Simulation summary

Sr3SnN (Pm-3m) by r2SCAN+rVV10 → rms displacement along one axis at 298 K (Sr) 0.109 Å, rms displacement along one axis at 298 K (Sn) 0.114 Å, rms displacement along one axis at 298 K (N) 0.095 Å
YSc3S6 (P2_1/m), holes by r2SCAN+SOC (remark: The undoped crystal's own electrons and holes change the coefficient by 10 μV/K or more up to 10¹⁸ per cm³ at 900 K, and the second set's often at heavier doping and lower temperature too. Those values hang on the gap, and on giving electrons and holes the same relaxation time. r2SCAN usually makes a gap too narrow. HSE06 gives these bands a gap of 1.55 eV) → Seebeck coefficient at 600 K (doping 1e+18 per cm³) 557 μV/K, Seebeck coefficient at 600 K (doping 1e+19 per cm³) 360 μV/K, Seebeck coefficient at 600 K (doping 1e+20 per cm³) 172 μV/K, Seebeck coefficient at 600 K (doping 1e+21 per cm³) 32 μV/K
Cs2InBr5 (I4mm) by r2SCAN+SOC → valence spin splitting 74 meV, conduction spin splitting 0.00 meV
KHg2ZnF8 (P-1) by r²SCAN → states at Fermi level with spin-orbit coupling 0.27 per eV per atom
2H-MoS2 (P63/mmc), N on S's site next to Ti on Mo's site by HSE06 → net spin moment (charge -1) 0 μB, net spin moment (charge -2) 1 μB
calcium pyroniobate (P2_1) by r²SCAN → formation energy -3.2 eV per atom; vs experiment: formation enthalpy = -3346 kJ/mol (298.15 K)
weberite-type Ho3TaO7 by r²SCAN → bulk modulus 157 GPa
Fe3CoSi4 (P3_1) by r²SCAN → formation energy -0.3 eV per atom
SrCuAl (P4/nmm) by r²SCAN → elastic constant (C11) 86.1 GPa, elastic constant (C12) 5.6 GPa, elastic constant (C13) 17.9 GPa, elastic constant (C33) 11.7 GPa, elastic constant (C44) 22.7 GPa, elastic constant (C66) 18.5 GPa
Mn2Si3O8 (P-1) by r²SCAN → density 3.11 g/cm³, energy above competing phases 53 meV/atom, cohesive energy 5.97 eV/atom
potassium tantalum fluoride (Pnma) by r²SCAN → energy above hull 11 meV/atom, cohesive energy 5.04 eV/atom, density 4.03 g/cm³, formation energy with spin-orbit coupling -3.460 eV/atom
ZnAl2Se2S2 (C2) by r²SCAN → elastic constant (C46) 0.0 GPa
YNiZn4 (Cmmm) by r²SCAN → shear modulus 53 GPa, Young's modulus 136 GPa
Cr2CoNi9 (P4/mmm) by r²SCAN → permittivity at 633 nm (ε1) -9.3, permittivity at 633 nm (ε2) 23
YCuIn (Pmma) by r²SCAN → colour CIELAB (L*) 78, colour CIELAB (a*) 2, colour CIELAB (b*) 3, colour CIELAB (C*) 3
TlAg2InTe4 (I-4) by r2SCAN+rVV10 → field gradient Vzz (Te) -27.2 ×10²¹ V/m², field gradient's asymmetry (Te) 0.72